{"compound": "Sc2WO6", "space_group": "Pnma, #62", "method": "r²SCAN", "remark": "without LO-TO splitting", "ω_max(Γ) [1/cm]": 863}
{"compound": "AgGaGeSe4", "space_group": "I-4, #82", "method": "r²SCAN", "remark": "without LO-TO splitting", "ω_max(Γ) [1/cm]": 277}
{"compound": "W2PtAl5", "space_group": "P4/mmm, #123", "method": "GGA-PBEsol", "remark": "without LO-TO splitting", "ω_max(Γ) [1/cm]": 357}
{"compound": "CuAl11O17", "space_group": "P63/mmc", "method": "r²SCAN", "remark": "without LO-TO splitting", "ω_max(Γ) [1/cm]": 1231}
{"compound": "CsCl-type MgTl", "method": "LDA", "remark": "without LO-TO splitting", "ω_max(Γ) [1/cm]": 152}
{"compound": "ScGaAlN3", "space_group": "P3m1, #156", "method": "PET-MAD-S 1.6 (machine-learned potential)", "remark": "without LO-TO splitting", "ω_max(Γ) [1/cm]": 740}
{"compound": "PtHf2N2I4", "space_group": "C2/m", "method": "r²SCAN+D4", "remark": "without LO-TO splitting", "ω_max(Γ) [1/cm]": 658}
{"compound": "CaHAsO4", "space_group": "P1, #1", "method": "r²SCAN", "remark": "without LO-TO splitting", "ω_max(Γ) [1/cm]": 2822}
{"compound": "SnS (tin(II) sulfide)", "space_group": "P63mc, #186", "method": "r²SCAN+rVV10", "remark": "without LO-TO splitting", "ω_max(Γ) [1/cm]": 293}
{"compound": "Tl2ZrCl6 (thallium zirconium chloride)", "space_group": "P21/c, #14", "method": "r²SCAN+rVV10", "remark": "without LO-TO splitting", "ω_max(Γ) [1/cm]": 333}
{"compound": "Al2NP", "space_group": "R3m, #160", "method": "PBE+D3(BJ)", "remark": "without LO-TO splitting", "ω_max(Γ) [1/cm]": 646}
{"compound": "Rb3Au3Sb2", "space_group": "R-3m, #166", "method": "r²SCAN+rVV10", "remark": "without LO-TO splitting", "ω_max(Γ) [1/cm]": 188}
{"compound": "Si2GeSn", "space_group": "Pmm2", "system": "+2.25% biaxial strain in the (001) plane, other dimensions held", "method": "rev-vdW-DF2", "remark": "without LO-TO splitting", "ω_max(Γ) [1/cm]": 397}
{"compound": "MgZnO2", "space_group": "Pmc21, #26", "system": "-2% uniaxial strain along [100]", "method": "GGA-PBEsol", "remark": "without LO-TO splitting", "ω_max(Γ) [1/cm]": 551}
{"compound": "AlWCN", "space_group": "P3m1, #156", "method": "PET-OMAD-S (machine-learned potential)", "remark": "without LO-TO splitting", "ω_max(Γ) [1/cm]": 723}
{"compound": "Sr2ScAsO6", "space_group": "I4/m", "method": "GGA-PBEsol", "remark": "without LO-TO splitting", "ω_max(Γ) [1/cm]": 791}
{"compound": "galena (lead sulphide)", "space_group": "Fm-3m, #225", "system": "+3% biaxial strain in the (111) plane", "method": "GGA-PBEsol", "remark": "without LO-TO splitting", "ω_max(Γ) [1/cm]": 73, "observed": "unstrained PbS (Fm-3m): highest zone-centre phonon 65.04 cm⁻¹ (300 K, zone-centre TO phonon)"}
{"compound": "Ca(SCN)2 (calcium thiocyanate)", "space_group": "C2/c, #15", "method": "r²SCAN", "remark": "without LO-TO splitting", "ω_max(Γ) [1/cm]": 2088}
{"compound": "K5BiWO4", "space_group": "R-3m, #166", "method": "r²SCAN", "remark": "without LO-TO splitting", "ω_max(Γ) [1/cm]": 960}
{"compound": "CuIn5S8", "space_group": "F-43m, #216", "method": "r²SCAN", "remark": "without LO-TO splitting", "ω_max(Γ) [1/cm]": 361, "observed": "CuIn5S8 (thiospinel, F-43m): highest zone-centre phonon 360 cm⁻¹ (film, 300 K, Raman)"}
{"compound": "BaAgAs", "space_group": "P63/mmc, #194", "method": "GGA-PBEsol", "remark": "without LO-TO splitting", "ω_max(Γ) [1/cm]": 167}
{"compound": "cubic cesium silver indium chloride", "method": "GGA-PBEsol", "remark": "without LO-TO splitting", "ω_max(Γ) [1/cm]": 276, "observed": "highest zone-centre phonon 298 cm⁻¹ (powder, Raman spectroscopy)"}
{"compound": "RuMg", "space_group": "P-6m2", "method": "GGA-PBEsol", "remark": "without LO-TO splitting", "ω_max(Γ) [1/cm]": 328}
{"compound": "α-tin", "space_group": "Fd-3m, #227", "method": "PET-OMat-S (machine-learned potential)", "remark": "without LO-TO splitting", "ω_max(Γ) [1/cm]": 178, "observed": "Sn (diamond cubic (alpha-Sn), Fd-3m): highest zone-centre phonon 198 cm⁻¹ (film, 300 K, Raman spectroscopy)"}
{"compound": "TiWCuAl", "space_group": "F-43m, #216", "method": "PET-MAD-S 1.6 (machine-learned potential)", "remark": "without LO-TO splitting", "ω_max(Γ) [1/cm]": 283}
{"compound": "TaNbMoP3", "space_group": "P-6, #174", "method": "PET-OMAD-S (machine-learned potential)", "remark": "without LO-TO splitting", "ω_max(Γ) [1/cm]": 381}
{"compound": "Al2AsSb", "space_group": "P-4m2, #115", "system": "+2% biaxial strain in the (001) plane", "method": "GGA-PBE", "remark": "without LO-TO splitting", "ω_max(Γ) [1/cm]": 340}
{"compound": "KAuS", "space_group": "Pmma", "method": "r²SCAN", "remark": "without LO-TO splitting", "ω_max(Γ) [1/cm]": 350}
{"compound": "MgC2", "space_group": "I4/mmm", "method": "GGA-PBEsol", "remark": "without LO-TO splitting", "ω_max(Γ) [1/cm]": 1899}
{"compound": "Ba2LaSbO6", "space_group": "R-3, #148", "method": "GGA-PBEsol", "remark": "without LO-TO splitting", "ω_max(Γ) [1/cm]": 699}
{"compound": "AlB2-type scandium diboride", "system": "at 3 GPa", "method": "GGA-PBEsol", "remark": "without LO-TO splitting", "ω_max(Γ) [1/cm]": 778}
{"compound": "O3-NaScO2", "space_group": "R-3m, #166", "method": "GGA-PBEsol", "remark": "without LO-TO splitting", "ω_max(Γ) [1/cm]": 528}